According to DFT-r2SCAN, FeCoRh2 in P4/mmm has a ρλ figure of merit along the worst transport axis of 10.5 ×10⁻¹⁶ Ω m² and a current spin polarisation P of 35 %.
At the r2SCAN+rVV10 level, RbBiS2 in R-3m shows an E(VB) − E(VB−1) of 0.61 eV.
At the the study of adsorption in HSE06 (starting from r2SCAN's structures) level, the (100) surface of Mo5C2 in C2/c shows an adsorption energy E_ads of H at the HSE06 level of -0.62 eV, an adsorption energy E_ads of Cl at the HSE06 level of -1.92 eV and a HSE06 adsorption energy difference ΔE_H* − ΔE_Cl* of 1.29 eV.
According to DFT-r2SCAN, Na2HgIn3 in Pmm2 has an absorption cross section per unit volume of a small sphere in water from 400 to 700 nm of 21 μm²/μm³ and an absorption cross section per unit volume of a small sphere in water from 700 to 1350 nm of 2.0 μm²/μm³.
At the HSE06+BSE level, hexagonal LiO in P63/mmc (+0.8% biaxial strain in the (0001) plane) shows an E_b (lowest direct exciton) of 2.556 eV and an energy of the lowest optically active exciton of 3.581 eV.
According to PBEsol ΔSCF, scaled to measurement, CaSc2O4 in Pnma has an estimated lowest 4f→5d absorption energy of Ce³⁺ of 2.53 eV.
According to DFT-r2SCAN, CuTi4N3 in P63/mmc has an electric field gradient (EFG) V_zz at copper nuclei of -6.74 ×10²¹ V/m², a Cu-site field-gradient asymmetry parameter of 0.00, a magnitude of the Cu quadrupole coupling constant of 35.9 MHz and a highest Cu NQR frequency of 17.9 MHz.
At the r2SCAN+rVV10 level, non-crystalline SbTeS (atomic ratio Sb:Te:S = 49:32:19) (remark: a learned potential made the glass) shows a mass density ρ_m of 5.48 g cm⁻³.